| compound | symmetry | case | functional | result | observed |
|---|---|---|---|---|---|
| wurtzite zinc monoselenide (ZnSe) | P6$_3$mc, hexagonal | - | PET-OMAD-S (machine-learned potential) | lowest optical phonon frequency at Γ (imaginary shown as negative) 54.04 1/cm; average linear thermal expansion coefficient at room temperature 8.952 10⁻⁶/K; linear thermal expansivity normal to the c-axis at room temperature 9.042 10⁻⁶/K; linear thermal expansion coefficient parallel to the c axis at room temperature 8.772 10⁻⁶/K; Grüneisen coefficient at a temperature of 300 K 0.973; molar heat capacity at constant pressure and 300 K 47.70 J/(mol K) | ZnSe (F-43m): linear thermal expansion coefficient 7.8 10⁻⁶/K (polycrystal, CVD), Grüneisen parameter 0.75 (high-temperature value, thermal expansion), heat capacity 51.2 J/(mol K) (polycrystal, CVD); ZnSe (cubic, F-43m): linear thermal expansion coefficient 7 10⁻⁶/K; ZnSe (zincblende, F-43m): linear thermal expansion coefficient 7.7 10⁻⁶/K (300 K) |
| RuSe2 | Pa-3 | at 1.5 GPa | PBEsol | lowest optical phonon frequency at Γ (imaginary shown as negative) 135.9 1/cm; average linear thermal expansion coefficient at room temperature 6.575 10⁻⁶/K; Grüneisen coefficient at a temperature of 300 K 1.509; molar heat capacity at constant pressure and 300 K 68.88 J/(mol K); third-law entropy at 298.15 K 79.41 J/(mol K) | RuSe2 (Pa-3) at ambient pressure: linear thermal expansion coefficient 8.87 10⁻⁶/K (powder, 298 K, X-ray diffraction), heat capacity 69.96 J/(mol K) (powder, 298.15 K, adiabatic calorimetry); RuSe2 (pyrite type, Pa-3) at ambient pressure: standard entropy 81.6 J/(mol K) (298 K) |
| ordered LiZn$_{0.25}$Cd$_{0.75}$As | P$\bar{4}$3m, cubic | - | PBEsol | average linear thermal expansion coefficient at room temperature 16.20 10⁻⁶/K; Grüneisen coefficient at a temperature of 300 K 1.337; molar heat capacity at constant pressure and 300 K 70.83 J/(mol K); third-law entropy at 298.15 K 100.08 J/(mol K) | - |
| ZrMoP | P$\bar{6}$2m, hexagonal | - | PBEsol, quasi-harmonic to first order, at constant pressure | isobaric heat capacity C$_p$ at room temperature (PBEsol) 67.8 J/(mol K) | - |
| potassium bromoplatinite (K2PtBr4) | P4/mmm, tetragonal | - | PET-OMAD-S (machine-learned potential) | lowest optical phonon frequency at Γ (imaginary shown as negative) 48.36 1/cm; average linear thermal expansion coefficient at room temperature 50.72 10⁻⁶/K; linear thermal expansivity normal to the c-axis at room temperature 14.69 10⁻⁶/K; linear thermal expansion coefficient parallel to the c axis at room temperature 122.8 10⁻⁶/K; Grüneisen coefficient at a temperature of 300 K 1.450; molar heat capacity at constant pressure and 300 K 181.16 J/(mol K) | - |
| PdGeS | P213 | - | PBEsol, harmonic, at constant volume | vibrational heat capacity at 298 K from PBEsol harmonic phonon calculations 67.8 J/(mol K) | - |
| rutile-type zinc(II) fluoride (ZnF2) | - | - | PBEsol | lowest optical phonon frequency at Γ (imaginary shown as negative) 56.35 1/cm; average linear thermal expansion coefficient at room temperature 6.872 10⁻⁶/K; Grüneisen coefficient at a temperature of 300 K 0.735; molar heat capacity at constant pressure and 300 K 65.46 J/(mol K); third-law entropy at 298.15 K 76.53 J/(mol K) | linear thermal expansion coefficient 9.8 10⁻⁶/K, Grüneisen parameter 0.97, heat capacity 65.65 J/(mol K) (298.15 K), standard entropy 17.6 cal/(mol K) (298 K) |
| ordered Zn$_{0.5}$Cd$_{0.5}$S | P$\bar{4}$m2, tetragonal | - | LDA | average linear thermal expansion coefficient at room temperature 4.697 10⁻⁶/K; Grüneisen coefficient at a temperature of 300 K 0.605; molar heat capacity at constant pressure and 300 K 45.52 J/(mol K); third-law entropy at 298.15 K 64.26 J/(mol K) | - |